DFT results

Calculations on TiPdGe (No. 189) (ε_biax = +1.2% in the (0001) plane) with r2SCAN yield an average volume per atom of 15.7 Å3/atom. Measurements on unstrained TiPdGe (P-62m) find a volume of 15.52 Å³/atom (293 K, diffraction).
Calculations on TiPoO4 (No. 9) with r²SCANh yield an average volume per atom of 11.9 Å3/atom.
Calculations on La2RuRh3 (No. 194) with r2SCAN yield an average volume per atom of 18.7 Å3/atom.
With rev-vdW-DF2, we obtain for P2S3O2 (No. 15) an average volume per atom of 18.4 Å3/atom.
With r2SCAN, we obtain for FeIr (No. 8) an average volume per atom of 13.3 Å3/atom.
Calculations on Ga4Si (No. 87) with MACE-MPA-0 (machine-learned potential) (remark: doubtful: it relaxed to a cell whose proportions differ from the given one's by over 8%) yield an average volume per atom of 18.2 Å3/atom.
With PBEsol, we obtain for MgNi2O4 (No. 88) (spin-restricted) an average volume per atom of 9.8 Å3/atom.
Calculations on Nb2Pt3 (No. 71) with LDA yield an average volume per atom of 15.5 Å3/atom.
With HISS, we obtain for CsCl-type RhIn (Pm-3m) an average volume per atom of 16.1 Å3/atom. In the lab, it shows a volume of 16.32 Å³/atom (diffraction).
Calculations on Ir3Cu (No. 12) with r2SCAN yield an average volume per atom of 13.7 Å3/atom.
With r²SCAN+D4, we obtain for hcp Gd (No. 194) an average volume per atom of 33.5 Å3/atom. In experiments on it, the volume is 33.10 Å³/atom (diffraction).
With SevenNet-l3i5 (machine-learned potential), we obtain for TaNi7 (No. 187) an average volume per atom of 11.5 Å3/atom.
Calculations on K4TeSe (P4/mmm) with r²SCAN+rVV10 yield an average volume per atom of 40.8 Å3/atom.
Calculations on CaMg8Ni4 (No. 139) with r2SCAN yield an average volume per atom of 17.6 Å3/atom.
With LDA, we obtain for Ir4In3Sn3 (No. 10) an average volume per atom of 19.1 Å3/atom.
Calculations on Y6GaSb2 (No. 189) with r2SCAN yield an average volume per atom of 28.0 Å3/atom.